Calculated properties

HfCsO2F (Pmma, #51) was studied in r2SCAN+rVV10, where its volume per atom equals 15.5 Å^3/atom.
BiBa2H (R-3m, #166) was studied in r²SCAN, where its ΔHf equals -0.81 eV per atom.
ordered CdSe0.25S0.75 (Cm, #8) was studied in GGA-PBEsol, where its average distance from Se to its 4 nearest neighbors equals 2.614 Å and its average distance from S to its 4 nearest neighbors equals 2.535 Å.
NbHfC2 (P-6m2, #187) was studied in GGA-PBE, where its electronic density of states near the Fermi level (within about 0.2 eV) equals 0.677 states/eV per atom and its ⟨vF⟩ equals 3.074 10⁵ m/s.
HfPS (P4/nmm, #129) was studied in r²SCAN, where its volume per atom equals 16.6 Å^3/atom.
Within r²SCAN, ZrGa (I41/amd) is found to have a magnetic moment per atom of 0.00 μB/atom.
Fe5CaAs3 (P21/m, #11) was studied in r²SCAN, where its magnetic moment per atom equals 0.98 μB/atom.
Within revPBE, La2IrCuSb4 (P-4m2) is found to have a ΔHf of -0.63 eV per atom.
Within GGA-PBE, ordered PbS0.4Se0.6 (R-3m, #166) is found to have an electron effective mass of 0.14 m_0.
Heusler FeRu2Si was studied in GGA-PBE, where its calculated energy gap equals 0.00 eV.
When K2MoO4 (C2/m) is measured, the density is 3.105 g/cm³ (monoclinic, X-ray powder diffraction). K2MoO4 (potassium molybdate(VI)) (C2/m, #12) was studied in GGA-PBE, where its ρ equals 2.95 g/cm³ and its cohesive energy of the solid equals 5.08 eV per atom.
Ba2S3 (I41md, #109) was studied in r²SCAN, where its volume per atom equals 29.2 Å^3/atom.
Ni2BaP4 (Immm, #71) was studied in r²SCAN, where its width of the spectral range with hyperbolic behavior equals 0.00 eV, its CIELAB chroma equals 2, its lightness index L* equals 70, its CIE a* equals 1, its colour coordinate b* equals 2 and its lowest plasma energy Ep over electric-field directions equals 3.10 eV.
Within GGA-PBE, KCoO2 (I-4) is found to have a magnetic moment per atom of 0.00 μB/atom.
Cs2C2 (caesium acetylide) (Immm, #71) was studied in r2SCAN+rVV10, where its ΔHf equals 0.18 eV per atom.
Within LDA (charged gate), Cl|Si1Ge1|F at −3% strain with 20×10¹² holes per cm² is found to have a Stark-induced change in the band gap of -58 meV.
Within r2SCAN+rVV10, Si2ICl (P3m1) is found to have a volume per atom of 28.0 Å^3/atom.
PbVCSn (P3m1, #156) (using the PbSiCSn cell parameters) was studied in PW91, where its electronic density of states near the Fermi level (within about 0.2 eV) equals 0.775 states/eV per atom and its ⟨vF⟩ equals 2.729 10⁵ m/s.
aluminum-doped 4H-SiC with a doping concentration of 10^18.1 cm⁻³, grown at 1350 °C, an anion share of 0.6 and a hydrogen pressure of 10^−1 bar was studied in r2SCAN (remark: hydrogen from H2 or its compound with the anion, whichever gives it the lower chemical potential; an upper limit), where its log10 of the compensating charge concentration in cm⁻³ equals 12.
boron-doped diamond (C) with [B] = 10^20.1 cm⁻³ grown at 1700 °C was studied in HSE (25% exact exchange, 33% in cubic BN) defect energies in mass action, where its log10 of the hole concentration in cm⁻³ equals 19.01, its solid solubility as log10(atoms/cm³) equals 19.82 and its dopant supersaturation equals 0.217 eV.
Pd3Rb2S4 (Fmmm, #69) was studied in HSEsol, where its ΔHf equals -0.91 eV per atom.
AlTi2N (P63/mmc, #194) was studied in BLYP, where its volume per atom equals 13.8 Å^3/atom.
Within r2SCAN+rVV10, Sn2Mg4LiB6 (P-3m1, #164) is found to have a ΔHf of -0.17 eV per atom.
The (101) facet of CoSn2 (cobalt distannide) (I4/mcm, #140) (8.2 Å thin film) was studied in r²SCAN, where its electronic density of states near the Fermi level (within about 0.2 eV) equals 0.637 states/eV per atom.
H2TeO4 (metatelluric acid) (Pc, #7) was studied in r2SCAN+rVV10, where its ρ equals 4.83 g/cm³, its energy above the convex hull of competing phases equals 7 meV/atom and its cohesive energy of the solid equals 3.70 eV per atom.
Within r²SCAN, PdSb (palladium monoantimonide) (Pm-3m, #221) is found to have an integrated solar absorptance A_sol of an optically flat surface of 32 %, a localized surface plasmon resonance quality factor −ε1/ε2 at 800 nm of 1.02, a R at 800 nm of 73 %, a luminous transmittance in daylight (10 nm film) of 33 % and a reflectance difference between polarizations at 800 nm of 0 points.
Within DFT-LDA, YP2O6F (I212121, #24) (remark: without LO-TO splitting) is found to have a maximum zone-center phonon frequency (no LO-TO splitting) of 1315 cm-1.
Ca4SeO3 (Pm-3m) was studied in GGA-PBEsol, where its mean high-frequency relative permittivity equals 4.615, its n∞ (orientational average) equals 2.148 and its birefringence (ne − no) equals 0.000.
Within r2SCAN+rVV10, Li3AlS3 (C2/m) is found to have a ρ of 1.93 g/cm³, an energy above the convex hull of competing phases of 47 meV/atom and a cohesive energy of the solid of 3.99 eV per atom.
Within GGA-PBEsol, delafossite RhCuO2 (ε_biax = +1.6% in the (0001) plane, all other strains zero) is found to have a strain energy of 5.237 meV/atom and a mean biaxial stress (tension positive) of 5.070 GPa.
GeSi3 (Fmm2) was studied in GFN1-xTB (tight binding), where its volume per atom equals 23.7 Å^3/atom.
In experiments on Rh (Fm-3m) at ambient pressure, the volume is 13.75 Å³/atom (diffraction). Within PET-OMAD-S (machine-learned potential), Rh (metallic rhodium) (Fm-3m, #225) (10 GPa) is found to have a volume per atom of 13.0 Å^3/atom.